Compound & Space group & Case & Method & Result & observed \\
\hline
SnZrSe3S & Pmn2_1 & - & r2SCAN+rVV10 & work function difference ΔΦ between the two faces of the monolayer 0.03 eV; layer thickness z_max − z_min from atomic coordinates 3.20 Å; single-layer strain on separation from the parent crystal 0.0 %; interlayer distance in the bulk crystal 6.22 Å; closest atomic contact between neighboring layers 3.76 Å & - \\
Ga2PtNiLa & P4/nmm & - & r²SCAN & E_f -0.8 eV per atom & - \\
AlGa2N3 & Imm2 & at 600 kelvin & r²SCAN & lattice thermal conductivity 50 W/m·K; phonon thermal conductivity of the isotopically pure crystal 52 W/m·K; phonon thermal conductivity for a grain size of 100 nm 23 W/m·K; lattice thermal diffusivity 15 mm²/s; isochoric volumetric heat capacity 3.34 MJ/(m³ K); heat-capacity-weighted anharmonic phonon linewidth as a percentage of frequency 0.80 & - \\
FrEu2Cr2F11 & I4/mmm & - & HSE06 & maximum magnitude of the atomic-sphere moment μ(Eu) 6.85 μ_B; maximum magnitude of the atomic-sphere moment μ(Cr) 2.42 μ_B & - \\
Ni3Hf3Sb4 & I-43d & - & r²SCAN & density ρ 10.79 g/cc; energy above the convex hull of competing phases 52 meV/atom; atomisation energy per atom 4.93 eV per atom & - \\
Ti3InTe6 & P2_1/m & - & r2SCAN+rVV10 & Fermi-level DOS projected onto In 5s orbitals (per eV per In atom) 0.031; Fermi-level DOS projected onto In 5p orbitals (per eV per In atom) 0.10; Fermi-level DOS projected onto Ti 3d orbitals (per eV per Ti atom) 0.96; Fermi-level DOS projected onto Te 5s orbitals (per eV per Te atom) 0.005; Fermi-level DOS projected onto Te 5p orbitals (per eV per Te atom) 0.12 & - \\
GaZnPS & R3m & - & r²SCAN & hull distance 25 meV/atom; atomisation energy per atom 3.39 eV per atom; density ρ 4.12 g/cc & - \\
MgN2H6Br2 & Pnma & - & r2SCAN+rVV10 & hull distance 0.0 meV/atom; atomisation energy per atom 3.42 eV per atom; density ρ 2.64 g/cc & - \\
CoMo2VP4 & P-3m1 & - & r²SCAN & elastic stiffness constant C11 292 GPa; elastic stiffness constant C12 86.2 GPa; elastic stiffness constant C13 136 GPa; elastic stiffness constant C33 418 GPa; elastic stiffness constant C44 180 GPa; elastic stiffness constant C14 4.0 GPa & - \\
LiBeBO3 & P-1 & electrons & r2SCAN + SOC & maximum PF/τ at room temperature 3.5 ×10¹⁰ W/(m K² s); maximum PF/τ at 600 K 11 ×10¹⁰ W/(m K² s); maximum PF/τ at 900 K 21 ×10¹⁰ W/(m K² s) & - \\
Cm2CBr2 & P-3m1 & - & r2SCAN+rVV10 & E_f -1.3 eV per atom & - \\
FeGa3 & P42/mnm & temperature: 300 & Boltzmann equation in the hybrid HSE06 & direction-averaged lattice thermal conductivity κ_lat at room temperature from the HSE06 phonon BTE 6.48 W/m·K; κL along the lowest-κ direction at room temperature (HSE06, BTE) 6.36 W/m·K; ratio of maximum to minimum directional lattice thermal conductivity at room temperature from the Boltzmann transport equation with HSE06 1.03; mean relative phonon linewidth at room temperature (BTE, HSE06) 1.10 %; fractional contribution of the wave-like channel to κph at room temperature (BTE, HSE06 force constants) 4.00 % & thermal conductivity = 3.2 W/(m K) (300 K, less the electrons' part, lattice part) \\